Calculated properties

Within r2SCAN, Ca<sub>2</sub>MgAu<sub>4</sub>Si<sub>3</sub> [P-4m2] is found to have a 5d-projected electron count per Au site in the occupied bands of 9.6, an Au 5d-band center vs. E<sub>F</sub> (occupied states) of -5.53 eV, a 3p-projected electron count per Si site in the occupied bands of 3.5 and a Si 3p-band center vs. E<sub>F</sub> (occupied states) of -3.40 eV.

Within r2SCAN, a neutral Cl vacancy defect (Vac<sub>Cl</sub>) in Sc<sub>7</sub>BCl<sub>12</sub> [R3] (9b site (0.05, 0.18, 0.85), under Cl-rich conditions) is found to have an unrelaxed defect formation energy of 4.42 eV and a total moment difference (final − initial) of 1 Bohr magnetons.

Within r2SCAN, TiCoIn [P-62m] is found to have a magnetic moment per atom of 0.05 μB/atom.

Within r2SCAN, a (100)-oriented surface of Hf<sub>2</sub>TiPd<sub>4</sub>As<sub>4</sub> [Pm] (outermost layer half a plane of Ti, subsurface Pd) is found to have a surface energy γ̄ (mean of top and bottom surfaces) of 1.06 J/m2 and an average isotropic surface stress (positive = tensile) of -0.6 N/m.

Within r2SCAN, Na<sub>2</sub>CoMn<sub>2</sub>S<sub>6</sub> [C2/m] is found to have a V<sub>zz</sub>(Na) of -0.70 ×10²¹ V/m², an EFG asymmetry (Na) of 0.13, an abs(C<sub>Q</sub>) for Na of 1.76 MHz, a highest zero-field quadrupole resonance frequency of the Na nuclei of 0.884 MHz, a V<sub>zz</sub>(Co) of 0.77 ×10²¹ V/m² and an EFG asymmetry (Co) of 0.91.

Within PBEsol+DMFT, MnRhCoAl [P4<sub>2</sub>/mmc] is found to have a largest long-lived d-shell local moment in the paramagnetic state of 3.521 Bohr magnetons and a highest instantaneous on-site magnetic moment of the d electrons of 3.692 Bohr magnetons.

Within r²SCAN+rVV10, I12La6NaOs [R-3] is found to have a V<sub>zz</sub>(Na) of 0.064 ×10²¹ V/m², an EFG asymmetry (Na) of 0.00, an abs(C<sub>Q</sub>) for Na of 0.162 MHz and a highest zero-field quadrupole resonance frequency of the Na nuclei of 0.081 MHz.

Li2SrCoO4 [I-42m] was studied in HSE06, where its calculated E<sub>gap</sub> equals 2.90 eV.

the La<sub>2</sub>Hf<sub>2</sub>O<sub>7</sub> (110)/As<sub>2</sub>Se<sub>3</sub> (010) interface was studied in r²SCAN+rVV10, where its work of separation equals 0.331 J/m2, its minimum atom–atom distance between film and substrate equals 2.65 Å and its potential step due to the interface dipole equals -0.107 eV.

Within HSE06+D3, PtO<sub>2</sub> [P6<sub>3</sub>mc] is found to have a magnetic moment per atom of 0.00 μB/atom.

Within PBEsol, wurtzite AlAs [P6<sub>3</sub>mc] (-2% [0001] uniaxial strain) is found to have a cell parameter a of 4.025 Å, a length of lattice vector c of 6.456 Å, a mass per unit volume of 3.736 g/cm^3, an avg. NN distance r<sub>NN</sub> of 2.444 Å, a min. Al–1NN distance of 2.444 Å and a maximum distance from Al to its first-shell neighbors of 2.453 Å. Experimentally, unstrained AlAs (zincblende, F-43m) has a density of 3.76 g/cm³ (calculated from lattice parameter).

Within r2SCAN, Eu<sub>2</sub>PdAuIn<sub>4</sub> [Amm2] is found to have a density of states at the Fermi level of 0.62 per eV per atom.

Within r2SCAN, ordered CuI<sub>0.5</sub>Cl<sub>0.5</sub> [I-42d] is found to have an effective mass of electrons of 0.23 m_e.

P63mc CdSe(11-20) on Fm-3m NdN(100) was studied in r²SCAN+rVV10, where its work of separation equals 0.73 J/m2, its minimum atom–atom distance between film and substrate equals 2.36 Å and its potential step due to the interface dipole equals 1.96 eV.

Within r²SCAN with HSE06 band edges, substitutional K on the Ba site (K(Ba)) in 2H-BaNiO3 [P63/mmc] (remark: further charges may be stable) is found to have a (−/+) thermodynamic transition level above the valence band edge of 0.40 eV and a (−/+) thermodynamic transition level below the conduction band edge of 2.85 eV.

MgPd<sub>2</sub>Ag [P4/mmm] was studied in PBEsol (remark: doubtful: the average over energy may be far from the value at the Fermi level itself, and can even change the other way), where its density of states N(E) averaged over approximately E<sub>F</sub> ± 0.4 eV equals 0.385 states/eV per atom.

RbNaTiBr<sub>6</sub> [P312] was studied in r²SCAN+rVV10, where its V<sub>zz</sub>(Rb) equals -1.11 ×10²¹ V/m², its EFG asymmetry (Rb) equals 0.00, its abs(C<sub>Q</sub>) for Rb equals 3.59 MHz, its highest zero-field quadrupole resonance frequency of the Rb nuclei equals 1.80 MHz, its V<sub>zz</sub>(Na) equals 0.25 ×10²¹ V/m² and its EFG asymmetry (Na) equals 0.00.

Ca2Ni2Rh3B4 [Fmmm] was studied in r2SCAN, where its Ca-3d N(E<sub>F</sub>) per eV per Ca atom equals 0.12, its Ni-3d N(E<sub>F</sub>) per eV per Ni atom equals 0.66, its Rh-4d N(E<sub>F</sub>) per eV per Rh atom equals 0.31 and its B-2p N(E<sub>F</sub>) per eV per B atom equals 0.22.

cubanite (CuFe<sub>2</sub>S<sub>3</sub>) [Pnma] was studied in r²SCAN+rVV10, where its μ<sub>spin</sub>(Fe) equals 3.21 Bohr magnetons. In experiments on it, the ordered moment is 3.2 μB (orthorhombic cubanite, single crystal, for Fe, neutron diffraction).

Within r2SCAN, Sc5ZrRh4 [P4/mmm] is found to have a d(log moment)/d(log volume) of 4.75 and a K of 119 GPa.

Within r²SCAN+rVV10, C18H12CuIN6S2 [P-1] is found to have an E<sub>hull</sub> of 252 meV atom⁻¹, an E<sub>coh</sub> per atom of 5.13 eV per atom, a mass per unit volume of 1.93 g/cm^3 and a formation energy per atom including spin-orbit coupling of 0.052 eV per atom.

The (10-11) surface of hexagonal FeGe [P6/mmm] (10.6 Å film) was studied in HSE06 (remark: doubtful), where its work function φ equals 4.71 eV.

Within r2SCAN, a (10-10)-oriented surface of Sc<sub>2</sub>HfB<sub>6</sub> [P6/mmm] (18.8-Å-thick slab) is found to have a work function φ of 3.70 eV.

Within r²SCAN+rVV10, Rb<sub>2</sub>BaInAs<sub>2</sub> [Pmc2<sub>1</sub>] is found to have a Ba-5d N(E<sub>F</sub>) per eV per Ba atom of 0.15, an In-5s N(E<sub>F</sub>) per eV per In atom of 0.18, an In-5p N(E<sub>F</sub>) per eV per In atom of 0.28, an As-4s N(E<sub>F</sub>) per eV per As atom of 0.020 and an As-4p N(E<sub>F</sub>) per eV per As atom of 0.27.

PdAgAu [I4<sub>1</sub>/amd] (spin-orbit: if heavy) was studied in Ziman's formula (on r²SCAN's electron-phonon coupling, with PBEsol's spin-orbit correction), where its relative increase in electron-phonon resistivity with temperature at 300 K in r²SCAN (spin-orbit correction included, if any) equals 0.350 % per K.

Within r²SCAN+U+rVV10, CsTl<sub>2</sub>MoBr<sub>8</sub> [P2/m] is found to have an unsigned on-site spin magnetic moment (Tl, w/ SOC) of 0.17 Bohr magnetons and an unsigned on-site spin magnetic moment (Mo, w/ SOC) of 2.14 Bohr magnetons.

La<sub>12</sub>Co<sub>7</sub>Al [R-3] was studied in r2SCAN, where its elastic stiffness constant C<sub>15</sub> equals 5.7 GPa.

a (100)-oriented Co2InSm surface [Pmma] (terminated by a half layer of Co, with SmCoIn beneath) was studied in r2SCAN, where its tensile surface stress τ averaged over in-plane directions equals 1.9 N/m.

Within HSE06 + spin-orbit coupling, In0.6875Al0.0625Ga0.25Sb/In0.9375Ga0.0625Sb on In0.9375Al0.0625Sb(001) (remark: a layer has next to no gap) is found to have a CBM of the second layer relative to the first layer of -0.0141 eV, a VBM of the first layer relative to the second layer of 0.0518 eV, a calculated band gap E<sub>g</sub> of the first layer of 0.0208 eV and a calculated band gap E<sub>g</sub> of the second layer of 0.0584 eV.

KCr<sub>3</sub>O<sub>8</sub> [C2/m] was studied in r²SCAN+U, where its elastic stiffness constant C<sub>44</sub> equals 20.5 GPa, its elastic stiffness constant C<sub>55</sub> equals 13.3 GPa, its elastic stiffness constant C<sub>66</sub> equals 26.5 GPa, its elastic stiffness constant C<sub>15</sub> equals -8.4 GPa, its elastic stiffness constant C<sub>25</sub> equals -4.7 GPa and its elastic stiffness constant C<sub>35</sub> equals -3.0 GPa.

Within GW (G0W0 from r²SCAN), Li<sub>2</sub>PdF<sub>6</sub> [P4<sub>2</sub>/mnm] is found to have a calculated E<sub>gap</sub> of 5.83 eV.

Within vdW-DF2, K<sub>2</sub>SeCl<sub>4</sub> [I4/mmm] is found to have a modulus of rigidity (Hill average) of 8.10 GPa, a Young's modulus (Voigt–Reuss–Hill average) of 20.73 GPa, a C<sub>11</sub> of 34.41 GPa, a C<sub>12</sub> of 8.84 GPa and a C<sub>13</sub> of 7.79 GPa.